{"formula": "AsGa₃InSb₃", "sg": "R3m", "case": "-3% biaxial strain parallel to (0001)", "xc": "PET-OMat-S (machine-learned potential)", "cell volume per atom [Å^3/atom]": 28.8}
{"formula": "F₆PbRb₂Zn", "sg": "Fm3̄m", "xc": "DFT-PBEsol", "cell volume per atom [Å^3/atom]": 17.4}
{"formula": "AgIn₂La₃", "sg": "P3̄m1", "xc": "DFT-r2SCAN", "cell volume per atom [Å^3/atom]": 30.2}
{"formula": "PbZn₈", "sg": "I4/mmm", "xc": "SOGGA", "cell volume per atom [Å^3/atom]": 15.9}
{"formula": "LaBiSc2O6", "sg": "R3", "xc": "DFT-HSE06", "cell volume per atom [Å^3/atom]": 13.5}
{"formula": "CNNbSc", "sg": "P3̄m1", "case": "(4+4) SL", "xc": "DFT-PBEsol", "cell volume per atom [Å^3/atom]": 11.1}
{"formula": "GaNb", "sg": "Cmcm", "xc": "DFT-r2SCAN", "cell volume per atom [Å^3/atom]": 16.5}
{"formula": "Rb2K2Sr3CaSb4", "sg": "Fmm2", "xc": "DFT-r2SCAN", "cell volume per atom [Å^3/atom]": 44.1}
{"formula": "ZnPb4Se4Te", "sg": "I4mm", "xc": "DFT-r2SCAN", "cell volume per atom [Å^3/atom]": 29.3}
{"formula": "Cr3Si-type AlMo₃", "xc": "AM05", "cell volume per atom [Å^3/atom]": 14.8}
{"formula": "F₆HfLi₂", "sg": "P3̄1m", "case": "external pressure of 6 GPa", "xc": "PET-OMAD-S (machine-learned potential)", "cell volume per atom [Å^3/atom]": 10.1, "expt.": "F6HfLi2 (P-31m) at ambient pressure: volume 11.06 Å³/atom (293 K, diffraction)"}
{"formula": "PtSn", "sg": "Pm-3m", "xc": "DFT-r2SCAN", "cell volume per atom [Å^3/atom]": 18.8, "expt.": "PtSn (P63/mmc): volume 19.78 Å³/atom (diffraction)"}